## Cr3BP (#63)
SevenNet-0 (machine-learned potential) results
remark: doubtful: it relaxed to a cell whose proportions differ from the given one's by over 8%
E_form: -0.4 eV per atom

## ordered W0.5Mo0.5Te2 (#59)
r2SCAN+rVV10 results
E_form: -0.2 eV per atom

## NbMo2N3 (#182)
PBEsol results
E_form: -0.8 eV per atom

## MnFe14Zn (Cmmm)
r2SCAN results
E_form: 0.0 eV per atom

## AgPd(SO4)2 (#2)
r2SCAN results
E_form: -1.0 eV per atom

## RbCuC2 (#131)
HSE06 results
E_form: 0.2 eV per atom

## Ba(XeF2)5(AsF6)2 (#69)
r2SCAN results
E_form: -1.7 eV per atom

## La2CdO4 (#12)
HSE06 results
E_form: -2.8 eV per atom

## BaGeP (#187)
PBEsol+D3(BJ) results
E_form: -0.7 eV per atom

## MnAl2Se3S (#1)
r2SCAN results
E_form: -1.1 eV per atom

## CaSnCl4 (#12)
OFR2 results
remark: doubtful: it includes the strain energy of another functional's geometry
E_form: -1.8 eV per atom

## Mn2(SO4)(OH)2 (#15)
r2SCAN+U results
E_form: -1.7 eV per atom

## Cd3SbBr3 (#6)
SCAN results
remark: doubtful: it includes the strain energy of another functional's geometry
E_form: -0.7 eV per atom

## AgAsS2 (#15)
r2SCAN results
E_form: -0.1 eV per atom

## NaGeTcO5 (#15)
r2SCAN results
E_form: -1.8 eV per atom

## FrRa2Cr2F11 (#139)
r2SCAN+U results
E_form: -3.5 eV per atom

## Sc2Ti2O7 (#12)
PBEsol results
E_form: -3.4 eV per atom

## MgSiO2(CO3) (#7)
r2SCAN+rVV10 results
E_form: -2.5 eV per atom

## Pt2Zn5Al (P4/mmm)
r2SCAN results
E_form: -0.5 eV per atom

## CuAgSn (R-3m)
vdW-DF2 results
remark: doubtful: it includes the strain energy of another functional's geometry
E_form: 0.3 eV per atom

## MgF2 (Pbcn)
HSE06 results
E_form: -3.7 eV per atom
expt.: MgF2 (sellaite, P42/mnm): formation enthalpy -1124.2 kJ/mol (298.15 K)

## CrIr2O7 (#14)
r2SCAN+rVV10 results
E_form: -1.2 eV per atom

## ordered ZnSe0.5Te0.5 (#122)
r2SCAN results
E_form: -0.7 eV per atom

## In2Ga2TiN5 (#160)
PET-OMat-S (machine-learned potential) results
E_form: -0.4 eV per atom

## ScAl(BO3)2 (#148)
r2SCAN results
E_form: -3.1 eV per atom

## Sr3Co2O4Cl2 (I4/mmm)
r2SCAN+U results
E_form: -2.3 eV per atom

## K2SrCdBiSb (#26)
r2SCAN+rVV10 results
E_form: -0.7 eV per atom

## K3Y2SbTe6 (#12)
r2SCAN+rVV10 results
E_form: -1.3 eV per atom

## cubic BaF2
RPBE results
E_form: -3.8 eV per atom
expt.: formation enthalpy -286.9 kcal/mol (single crystal, 298 K)

## MnFePt2 (I-4m2)
PBEsol results
E_form: -0.2 eV per atom

## Ni3Ti-type HfPd3
r2SCAN0 results
E_form: -1.0 eV per atom
expt.: formation enthalpy -354 kJ/mol, or -0.9172 eV/atom (powder, direct synthesis calorimetry)

## Mg4PdAg2 (#166)
rev-vdW-DF2 results
remark: doubtful: it includes the strain energy of another functional's geometry
E_form: -0.3 eV per atom